Simulation summary

crystal	space group	case	theory	result	measured
SiGe	-	interstitial Ga (Gaᵢ) diffusion, ordered zinc-blende, +1 charge state	DFT (r2SCAN)	migration barrier (in all three dimensions) 1.42 eV	-
In₂MoO₁₀Te₂	P2₁/c	-	r2SCAN+rVV10	volume 13.4 Å³/atom	volume = 13.66 Å³/atom (293 K, diffraction)
C₁₄H₂₄Ge₂	C2/m	-	rVV10	formation energy -0.10 eV/atom	-
InRu₅Ti₄	P4/mmm	recoil-free γ-ray resonance absorption by ruthenium-99	DFT (r2SCAN)	mean isomer shift against Ru metal -0.11 mm/s	-
Hf3BC3	P4/mmm	-	MS-B86bl	formation energy -0.80 eV/atom	-
RhZnScO₄	Imma	-	LDA+U	hole mass (harmonic mean over directions) 1.746 m_e	-
double perovskite ReScSr₂O₆	-	-	DFT (r2SCAN)	energy above hull 0.0 meV/atom; cohesive energy 6.17 eV/atom; density 6.51 g/cm³; formation energy with spin-orbit coupling -2.944 eV/atom	-
Ba2LaBiO6	R-3	-	DFT (r2SCAN)	electron density of states mass 1.1 m_e; effective density of conduction states at 300 K 3.1e+19 per cm³; distance to the next conduction band 3.25 eV; hole mass 3.7 m_e; hole density of states mass 15 m_e; effective density of valence states at 300 K 1.5e+21 per cm³	-